formula, space group, system, functional, remark, result, expt.
K2PtI4Cl2, C2/m, -, r2SCAN+rVV10, -, volume 33.3 Å³ per atom, -
Sr2NiCuN, P4/mmm, -, r2SCAN meta-GGA, -, density of states at the Fermi level 0.47 per eV per atom, -
CeAuGe, P63mc, -, r2SCAN meta-GGA, -, density of states at the Fermi level 0.084 per eV per atom, -
alpha-quartz SiO2, -, complex of C incorporated on the Si sublattice and Hf incorporated on the Si sublattice, HSE06 hybrid DFT, C_Si–Hf_Si(-2) can rearrange into a lower defect; C_Si–Hf_Si(-2) has rearranged away from the named sites; the host may rearrange around C_Si–Hf_Si(-2); C_Si–Hf_Si can rearrange into a lower defect, spin magnetic moment in the -2 charge state 0 μB, -
SrIrPdGa2, I-4m2, -, r2SCAN meta-GGA, -, Ir 5d orbital occupancy per atom 8.2; centroid of the occupied Ir 5d PDOS (E_F = 0) -2.55 eV; Pd 4d orbital occupancy per atom 9.3; centroid of the occupied Pd 4d PDOS (E_F = 0) -3.54 eV; Ga 4s orbital occupancy per atom 1.3; centroid of the occupied Ga 4s PDOS (E_F = 0) -6.72 eV, -
Rb2Th(AsO4)2, P21/c, -, HSE06 hybrid DFT, -, calculated smallest direct gap 6.19 eV; calculated E_g (with SOC) 6.13 eV; calculated min. direct gap (incl. SOC) 6.13 eV, -
Zr3Sc3Ru2Pt4, I4/mmm, -, DFT (PBEsol), -, formation enthalpy -0.94 eV atom⁻¹, -
Li2HfBr6, P-31m, -, rev-vdW-DF2, -, formation enthalpy -1.75 eV atom⁻¹, -
WCl3, R-3c, -, r2SCAN meta-GGA, "doubtful: a missing or small moment may come from starting with too little spin, or none", lowest zone-center optical phonon frequency (negative if imaginary) 89.38 1/cm, -
Ba2HfSe2S2, I4/mmm, "N on Se's site, in the growth that favours it most", r2SCAN+rVV10 with HSE06 band edges, further charges may be stable, formation energy ΔE_f with the Fermi level at the center of the bandgap 3.47 eV, -
Ag5In2Sn, Pmmm, "neutral Ag vacancy (site 2 of 4), 32-atom cell", r2SCAN+SOC, "doubtful: the k-mesh, or the interpolation on it, may be too coarse", density of states within about 0.4 eV of the Fermi energy 0.321 states/eV per atom, -
K2RbScI6, R3, -, DFT (PBEsol), doubtful, hole effective mass m_h* harmonically averaged over directions 0.958 m_0, -
Cu2ZnSnSe4, I-42m, -0.8% uniaxial strain along [110], DFT (PBEsol), without LO-TO splitting, ω_max(Γ) 224 1/cm, "unstrained Cu2ZnSnSe4 (I-4): highest zone-centre phonon 236 cm⁻¹ (powder, Raman)"
SrZn2MoN4, P41212, -, r2SCAN meta-GGA, -, net magnetic moment μ 0.00 μB per atom, -
AgF, P21/m, -, r2SCAN meta-GGA, -, density of states at the Fermi level 0.033 per eV per atom, -
C20H24N2, P-1, -, r2SCAN+rVV10 shifted to the HSE06 gap, -, refractive index for 589 nm light polarised at an angle of 15° to the a-axis 1.59; refractive index at 21° from [001] at a wavelength of 589 nm 1.80; refractive index at 589 nm for light polarized at 51° to b 1.94, -
Ti4AuC2Sb, P-6m2, -, r2SCAN meta-GGA, -, Re ε_r at 633 nm wavelength -6.9; Im(ε) at 633 nm 19, -
BaSnSe2F, P4/nmm, -, HSE06 hybrid DFT, -, calculated band gap E_g 0.00 eV, -
HfZrO4, Pc, "complex of F incorporated on the O sublattice and Si incorporated on the Hf sublattice, an ordered alloy", HSE06 hybrid DFT, -, E_bind for Fermi level at the host's own trapped hole's level (> 0 is attractive) 0.13 eV; E_bind for E_F = E_v + E_g/2 (> 0 is attractive) 0.81 eV; E_bind for neutral defects (> 0 is attractive) 0.79 eV, -
Ca2MgPt3, R-3m, -, r2SCAN meta-GGA, -, wavelength of the dip in reflectivity 460 nm; dip reflectivity R_dip 44 %, -
YFe2Ge2, I4/mmm, "(100) surface plane, 5.9 Å film", HSE06 hybrid DFT, -, density of states within about 0.2 eV of the Fermi energy 0.301 states/eV per atom; spin polarisation of the electronic states near the Fermi level 47.01 %; maximum site-projected spin moment 2.885 μB, -
Sc3AsS, Pnma, -, r2SCAN meta-GGA, the magnetic order is undecided, "largest atomic magnetic moment 0.10 μB; saturation magnetization 0.05 T; magnitude of the spin polarization at the Fermi level 5 %; lowest energy among non-FM spin configurations, referenced to FM 1 meV per magnetic atom", -
LaMgPd2Zn2, P-3m1, -, r2SCAN meta-GGA, -, La 5d orbital occupancy per atom 2.3; centroid of the occupied La 5d PDOS (E_F = 0) -2.10 eV; La 4f orbital occupancy per atom 0.2; centroid of the occupied La 4f PDOS (E_F = 0) -1.70 eV; Pd 4d orbital occupancy per atom 9.5; centroid of the occupied Pd 4d PDOS (E_F = 0) -3.26 eV, -
Hf3Ru2Ni, P4/mmm, -, SOGGA, -, formation enthalpy -0.64 eV atom⁻¹, -
Y4As3Te, Pmmm, -, r2SCAN+rVV10, -, tellurium electric field gradient (V_zz) -4.82 ×10²¹ V/m²; asymmetry parameter η of the Te EFG tensor 0.19, -
Sc11ZrCo7B16, P6/mmm, -, r2SCAN meta-GGA, -, shear modulus 87 GPa; Young's modulus (Y) 223 GPa, -
Sr3Pd2Au2Sn4, Immm, -, r2SCAN meta-GGA, -, N(E_F) with SOC 0.48 per eV per atom, -
CaCuSi, P63/mmc, -, r2SCAN meta-GGA, -, Cu 3d orbital occupancy per atom 9.7; centroid of the occupied Cu 3d PDOS (E_F = 0) -3.21 eV; Si 3p orbital occupancy per atom 3.8; centroid of the occupied Si 3p PDOS (E_F = 0) -1.96 eV, -
Bi3AsS3, P21/m, -, HSE06 hybrid DFT, -, calculated smallest direct gap 0.70 eV; calculated E_g (with SOC) 0.00 eV, -
Nb3In, Pm-3n, at 3 GPa, DFT (PBEsol), -, volume 17.9 Å³ per atom, Nb3In (Pm-3n) at ambient pressure: volume 18.64 Å³/atom (diffraction)
MgHfZr2N4, P2/m, -, r2SCAN meta-GGA, -, elastic stiffness constant C11 452 GPa; elastic stiffness constant C12 116 GPa; elastic stiffness constant C13 139 GPa; elastic stiffness constant C22 478 GPa; elastic stiffness constant C23 123 GPa; elastic stiffness constant C33 439 GPa, -
cubic CaFeO3, Pm-3m, on the lattice of SrFeO3, MACE-MPA-0 (machine-learned potential), -, lowest zone-center optical phonon frequency (negative if imaginary) -101.4 1/cm, -